{"formula": "Be₃Al₂Si₆O₁₈ beryl", "xc": "r²SCAN", "mass density [g/cm^3]": 2.63, "E_compound − E_competing phases [meV atom⁻¹]": -5, "cohesive energy (E_coh) [eV atom⁻¹]": 6.44, "experimental value": "density 2.72 g/cm³ (beryl (emerald), single crystal)"}
{"formula": "Ta₂Te₃Se", "sg": "P-6m2", "xc": "r2SCAN+rVV10", "ρ × λ (worst axis) [×10⁻¹⁶ Ω m²]": 197, "spin polarization P of the electric current [%]": -10}
{"formula": "C₄H₁₄Cl₂N₂O₆Zn", "sg": "C2/c", "xc": "HSE06", "calculated band gap Eg [eV]": 6.16}
{"formula": "orthorhombic Na₂PtO₂ (001) grown on cubic indium antimonide (110)", "xc": "r2SCAN+rVV10", "work of separation (WoS) [J/m^2]": 0.516, "shortest interatomic distance across the interface [Å]": 2.36, "interface dipole Δ [eV]": -2.04}
{"formula": "RhTi₃", "sg": "Pm-3n", "xc": "r²SCAN", "Ti 3d partial density of states at the Fermi level per eV per Ti atom": 0.98, "Rh 4d partial density of states at the Fermi level per eV per Rh atom": 0.30}
{"formula": "SnRhMg", "sg": "P4/nmm", "xc": "r²SCAN", "Rh 4d partial density of states at the Fermi level per eV per Rh atom": 0.69, "Sn 5s partial density of states at the Fermi level per eV per Sn atom": 0.052, "Sn 5p partial density of states at the Fermi level per eV per Sn atom": 0.68}
{"formula": "Au₄PtY₅ (101) surface", "sg": "P4/mmm", "case": "10.4 Å film", "xc": "r²SCAN", "DOS within ~0.2 eV of EF [states/eV per atom]": 0.614}
{"formula": "Hf₂Y₂N₃", "sg": "R-3m", "xc": "r²SCAN", "mass density [g/cm^3]": 9.14, "E_compound − E_competing phases [meV atom⁻¹]": 123, "cohesive energy (E_coh) [eV atom⁻¹]": 6.64, "N(EF) [per eV per atom]": 0.49}
{"formula": "IrFe₃LaSb₁₂", "sg": "R-3", "case": "temperature: 300", "xc": "Boltzmann equation in PET-MAD, on a structure that the potential relaxed and DFT didn't", "coherence fraction κC/κL at 300 K (MLIP, BTE) [%]": 11.94, "relative weight of the four-phonon channel in the scattering of phonons that carry heat, from MLIP-based Boltzmann transport at 300 K [%]": 14.2, "Λ50 at 300 K (phonon BTE, MLIP) [nm]": 10.4, "BTE-calculated a-axis lattice thermal conductivity κL at T = 300 K using a machine learning potential (MLP) [W m-1 K-1]": 1.51, "b-axis lattice thermal conductivity at 300 K (machine-learned interatomic potential, phonon BTE) [W m-1 K-1]": 1.51, "lattice thermal conductivity along [001] at 300 K obtained by solving the BTE with MLIP force constants [W m-1 K-1]": 1.76}
{"formula": "ferroelectric sodium nitrite", "xc": "optB88-vdW", "calculated lowest direct bandgap [eV]": 2.60, "experimental value": "optical gap 3.22 eV (77 K, optical absorption onset)"}
{"formula": "SeS", "sg": "Fddd", "xc": "r2SCAN+rVV10 shifted to the HSE06 gap", "index of refraction for a-polarized light (589 nm)": 2.60, "refractive index along the b axis at 589 nm": 2.17, "c-axis refractive index at 589 nm": 2.25}
{"formula": "Mn₃BaO₆", "sg": "C2/m", "xc": "r2SCAN+U", "net magnetization [T]": 1.09, "spin polarization ratio at the Fermi level [%]": 100}
{"formula": "ilmenite-type manganese metastannate", "case": "at 300 K", "xc": "r2SCAN+U", "a-axis phonon thermal conductivity κph [W m-1 K-1]": 9.3, "lattice thermal conductivity along the b axis [W m-1 K-1]": 9.3, "κL,c [W m-1 K-1]": 6.9}
{"formula": "NiHf₆Si₂", "sg": "P-62m", "xc": "r²SCAN", "Im ε_inter at ħω = 3 eV": 14, "Im ε_inter at ħω = 5 eV": 8.6}
{"formula": "VNb₆Ta₂", "sg": "P-1", "xc": "r²SCAN", "density of states at the Fermi level [per eV per atom]": 1.26}
{"formula": "Mg3AgSb3", "sg": "P21", "xc": "r2SCAN+rVV10", "volume per atom [Å³/atom]": 27.2}
{"formula": "CdF₂·2H₂O", "sg": "C2/m", "xc": "r2SCAN+rVV10", "CBM effective mass [m_e]": 0.49}
{"formula": "Sm2Te3", "sg": "Immm", "case": "(010) surface", "xc": "r2SCAN+rVV10", "surface energy per unit area [J/m^2]": 0.46}
{"formula": "PdAuS2", "sg": "R-3m", "xc": "r²SCAN", "C11 [GPa]": 88.1, "C12 [GPa]": 55.4, "C13 [GPa]": 85.0, "C33 [GPa]": 281, "C44 [GPa]": 6.1, "C14 [GPa]": 8.0}
{"formula": "Na2Ta4O11", "sg": "R-3c", "case": "(11-20) surface, ending in 2 O (out of TaO2) over half a plane of O, 2 Ta, 2 O, Ta (out of TaO2) and 2 O, from the bulk band edges", "xc": "r²SCAN", "surface EA [eV]": 3.67}
{"formula": "Ba2Zn3Ga4Ge", "sg": "P-4m2", "xc": "r²SCAN", "Im ε_inter at ħω = 3 eV": 16, "Im ε_inter at ħω = 5 eV": 5.7}
{"formula": "film of niobium (110) on yttrium oxyfluoride (0001)", "xc": "r2SCAN+rVV10", "remark": "this method failed a lab check: a work of adhesion's change between two substrates", "interfacial cleavage energy [J/m^2]": 0.64, "work of adhesion (capped at twice the metal surface energy) [J/m^2]": 0.64, "wetting angle θ [degrees]": 138}
{"formula": "Rb₂CsBO₃", "sg": "Pmmn", "xc": "r²SCAN", "shortest B–O bond length [Å]": 1.39, "shortest Rb–O bond length [Å]": 2.75, "shortest Cs–O bond length [Å]": 3.07}
{"formula": "AlIn₂Pt₂PdHf₃", "sg": "Amm2", "xc": "r²SCAN", "principal EFG component Vzz at the Pd site [×10²¹ V/m²]": 7.27, "Pd-site field-gradient asymmetry parameter": 0.10, "unsigned quadrupole coupling constant (QCC) of Pd [MHz]": 116, "position of the highest-frequency peak in the palladium NQR spectrum [MHz]": 34.7, "principal EFG component Vzz at the In site [×10²¹ V/m²]": 5.70, "In-site field-gradient asymmetry parameter": 0.85}